Simulation summary

C6H4BrNO (P21/c); r2SCAN+rVV10; band gap pressure coefficient: -99.6 meV/GPa; calculated band gap volume deformation potential: 1.16 eV; calculated hydrostatic deformation potential of the lowest direct gap (dE/d ln V): 0.69 eV; bulk modulus of elasticity: 11.7 GPa
wurtz-stannite Li2CdSiS4; r2SCAN; EFG V_zz (Si): -0.073 ×10²¹ V/m²; EFG asymmetry parameter η at the Si site: 0.19
cubic BaFeO3 (Pm-3m); r2SCAN+U; magnetic moment: 0.80 μB per atom [measured: saturation moment per atom = 0.7 μB (cubic perovskite, powder, in a saturating field, magnetisation)]
Ga2SiSe (I-42d), +0.5% biaxial strain in the (100) plane; PBEsol; frequency of the lowest Γ-point optical mode (negative values denote imaginary frequencies): 67.29 cm⁻¹